{"compound": "Ta₃CN₂", "space_group": "#8", "system": "phosphorus on the nitrogen site (site 1 of 2), 1 of 12 replaced", "method": "LDA", "density of states within about 0.4 eV of the Fermi level [states/eV per atom]": 0.416}
{"compound": "cubic BaFeO₃", "space_group": "#221", "method": "r2SCAN", "mass that the first step gives off as O2 [%]": 3.3}
{"compound": "Rb2AuScCl6", "space_group": "Fm-3m", "method": "r2SCAN+rVV10", "net moment [μB/atom]": 0.00}
{"compound": "ScGaN2", "space_group": "P3m1", "method": "GW (G0W0@PBE)", "theoretical smallest direct gap [eV]": 3.445}
{"compound": "RbKAgPS₄", "space_group": "#82", "system": "wavelength: 1064", "method": "at 1064 nm, r2SCAN carried to HSE06's gap by Miller's rule", "powder's d at 1064 nm [pm/V]": 10.17, "largest d for like polarisations at 1064 nm [pm/V]": 13.89}
{"compound": "beta-cristobalite SiO₂", "space_group": "#122", "system": "(110) biaxial strain, ε = -1.5%", "method": "LDA", "theoretical band gap [eV]": 5.81, "experiment": "unstrained SiO2 (phase not stated): band gap 9.0 eV (indirect)"}
{"compound": "NaCr₂S₄", "space_group": "#12", "method": "PBE", "volume [Å³/atom]": 19.3}
{"compound": "B1 CsCl", "method": "LDA", "bulk modulus [GPa]": 20, "experiment": "CsCl (CsCl type, Pm-3m): bulk modulus 18.2 GPa (300 K, adiabatic)"}
{"compound": "MgCdO2", "space_group": "P4/mmm", "method": "PBEsol", "volume [Å³/atom]": 11.6}
{"compound": "Ca₄Mn₂RuO₉", "space_group": "#1", "method": "r2SCAN+U", "volume [Å³/atom]": 12.2}
{"compound": "Ho₂CuSb₄", "space_group": "#38", "method": "r2SCAN+rVV10, from the Fermi surface", "mean plasma frequency [eV]": 4.11}
{"compound": "PbInBr₃", "space_group": "#148", "method": "r2SCAN", "electron mass in the lightest direction [mₑ]": 1.12, "electron mass in the heaviest direction [mₑ]": 1.47, "density-of-states mass of the electrons [mₑ]": 3.87, "electrons' distance to the next band at their edge [eV]": 0.44, "electrons' least distance to the next band, among the states near their edge [eV]": 0.14, "hole mass in the lightest direction [mₑ]": 0.80}
{"compound": "K₂BeSnSb₂", "space_group": "#160", "method": "r2SCAN", "density [g/cm³]": 3.88, "energy above competing phases [meV/atom]": 19, "cohesive energy [eV/atom]": 2.70}
{"compound": "Er₃Rh₅Zn₂", "space_group": "#166", "method": "r2SCAN", "remark": "4f moments left out", "net moment [μB/atom]": 0.00}
{"compound": "CsBa₃Ge₄", "space_group": "#25", "method": "r2SCAN", "largest atomic moment [μB]": 0.05, "magnetisation [T]": 0.01, "size of the spin polarisation at Fermi level [%]": 1}
{"compound": "MgAl2SiN4", "space_group": "I-4", "method": "r2SCAN", "density [g/cm³]": 3.22, "energy above competing phases [meV/atom]": 77, "cohesive energy [eV/atom]": 5.51}
{"compound": "Sr₃Mg₂Cu₂P₄", "space_group": "#164", "method": "r2SCAN", "volume [Å³/atom]": 21.8}
{"compound": "La2Co2Ga", "space_group": "C2/c", "method": "r2SCAN", "density [g/cm³]": 7.56, "energy above competing phases [meV/atom]": 117, "cohesive energy [eV/atom]": 4.22, "states at Fermi level [per eV per atom]": 0.69}
{"compound": "Y2O2(CN2)", "space_group": "P-3m1", "method": "r2SCAN+rVV10", "density [g/cm³]": 4.30, "energy above competing phases [meV/atom]": -65, "cohesive energy [eV/atom]": 6.97}
{"compound": "CaCu4As2", "space_group": "R-3m", "method": "r2SCAN+rVV10", "spin polarisation of the current, negative for the minority spin [%]": 0.0, "root-mean-square Fermi velocity [10⁵ m/s]": 6.07, "lowest plasma frequency of any direction [eV]": 3.09, "resistivity times mean free path [10⁻¹⁶ Ω m²]": 28.1, "resistivity times mean free path, along the best axis [10⁻¹⁶ Ω m²]": 26.3, "resistivity times mean free path, along the worst axis [10⁻¹⁶ Ω m²]": 32.6}
{"compound": "Al₂NbRu₃", "space_group": "#123", "method": "PET-OMAD-S (machine-learned potential)", "shear modulus (Hill average) [GPa]": 115.1, "Young's modulus (Hill average) [GPa]": 293.0, "elastic constant C11 [GPa]": 376.7, "elastic constant C12 [GPa]": 149.2, "elastic constant C13 [GPa]": 123.1, "elastic constant C33 [GPa]": 384.8}
{"compound": "KInSe₂", "space_group": "#140", "method": "LDA", "hole mass (harmonic mean over directions) [m_e]": 0.730, "shear modulus (Hill average) [GPa]": 16.51, "Young's modulus (Hill average) [GPa]": 41.47, "elastic constant C11 [GPa]": 49.00, "elastic constant C12 [GPa]": 15.44}
{"compound": "ZrTiP2Cl2", "space_group": "Pm", "system": "sheet, 1 layer", "method": "LDA", "remark": "doubtful", "surface ionization energy [eV]": 6.54}
{"compound": "Li₂ThCl₆", "space_group": "#162", "system": "gap: HSE06, wavelength: 589, thickness: 500", "method": "r2SCAN+rVV10 with independent particles and HSE06's gap, at long wavelengths", "long-wave refractive index by independent particles": 1.77, "long-wave birefringence by independent particles": 0.001}
{"compound": "Ag₃Al", "space_group": "#59", "system": "(100) surface, thickness t = 4.6 Å", "method": "EAM (force field)", "surface energy [J/m2]": 0.94}
{"compound": "Ba₃Nb₆Si₄O₂₆", "space_group": "#157", "method": "r2SCAN", "volume [Å³/atom]": 14.2, "experiment": "Ba3Nb6Si4O26 (P-62m): volume 14.04 Å³/atom (diffraction)"}
{"compound": "Re₃Ir₄Cu", "space_group": "#187", "method": "r2SCAN", "net moment [μB/atom]": 0.00}
{"compound": "TlFeSe2", "space_group": "Fdd2", "method": "r2SCAN+rVV10", "hole mass in the heaviest direction [mₑ]": 1.55, "holes' distance to the next band at their edge [eV]": 0.42, "electrons' least distance to the next band, among the states near their edge [eV]": 0.15, "holes' least distance to the next band, among the states near their edge [eV]": 0.20}
{"compound": "CuCrO₄", "space_group": "#63", "method": "r2SCAN+U", "density [g/cm³]": 4.28}
{"compound": "Cd₃B₂O₄F₄", "space_group": "#5", "method": "r2SCAN+rVV10", "density [g/cm³]": 5.44, "energy above competing phases [meV/atom]": 51, "cohesive energy [eV/atom]": 4.78}
{"compound": "LiBiO₂", "space_group": "#62", "method": "r2SCAN+D4, averaged at 300 K", "mean hole mass [mₑ]": 0.70}
{"compound": "Li₇DyS₅", "space_group": "#156", "method": "r2SCAN", "density [g/cm³]": 2.70, "energy above competing phases [meV/atom]": 36}